formula	cell volume V (experimental) [Å³]
RbAmCO5 (P63/mmc, 16 atoms per cell)	237.5